FeHfSi (P-62m) | r²SCAN | V/N 14.8 Å³ per atom
barium tungstate-II | r²SCAN | V/N 14.8 Å³ per atom
copper(II) fluoride (Cmce) | vdW-DF2 | V/N 12.6 Å³ per atom; vs experimental value: CuF2 (P21/c): volume 11.57 Å³/atom (diffraction)
K3TeF7 (Cm) | r²SCAN | V/N 18.7 Å³ per atom
Sc3AsS2 (C2/m) | r²SCAN | V/N 18.7 Å³ per atom
Pt7Ni5 (Pmm2), +1% biaxial strain in the (010) plane | PET-OMat-S (machine-learned potential) | V/N 13.9 Å³ per atom
W(Te1−xSex)2 (x = 0.3665) (P63/mmc), substitutionally disordered alloy | r2SCAN+rVV10 | V/N 24.0 Å³ per atom
Sc3AuGa3Si2 (P-62m) | LAK | V/N 17.8 Å³ per atom
CdPbOS (P63mc) | r²SCAN | V/N 21.8 Å³ per atom
AgCo3Ru2 (P4/mmm) | r²SCAN | V/N 13.1 Å³ per atom
InAgSTe (I212121) | GGA-PBEsol | V/N 28.0 Å³ per atom
Ba6Sb2NSe (P21/c) | r2SCAN+rVV10 | V/N 37.8 Å³ per atom
SrNi6Zn6 (Immm) | r²SCAN | V/N 13.6 Å³ per atom
VKS2 (R-3m) | r²SCAN | V/N 20.8 Å³ per atom
Ni9Co2Cr (P4/mmm) | r²SCAN | V/N 10.8 Å³ per atom
zinc orthoborate (P-1) | r²SCAN | V/N 11.3 Å³ per atom; vs experimental value: Zn3(BO3)2 (Cc): volume 11.16 Å³/atom (diffraction)
Cs3As2S4 (C2/c) | r2SCAN+rVV10 | V/N 34.0 Å³ per atom
Pt7Ni2Co2 (P-1) | r²SCAN | V/N 13.9 Å³ per atom
Ga3PdRh4 (P4/mmm) | r²SCAN | V/N 13.8 Å³ per atom
RhV2C (P63/mmc) | r²SCAN | V/N 11.4 Å³ per atom
Sn2OBr2 (C2/m) | r2SCAN+rVV10 | V/N 27.3 Å³ per atom
Sr3BPO3 (P63/mmc) | MACE-MPA-0 (machine-learned potential) | V/N 19.1 Å³ per atom; vs experimental value: volume 19.02 Å³/atom (diffraction)
TlFrS4 (P1) | r2SCAN+rVV10 | V/N 30.6 Å³ per atom
In5Cu2Hf4 (P2/m) | r²SCAN | V/N 20.1 Å³ per atom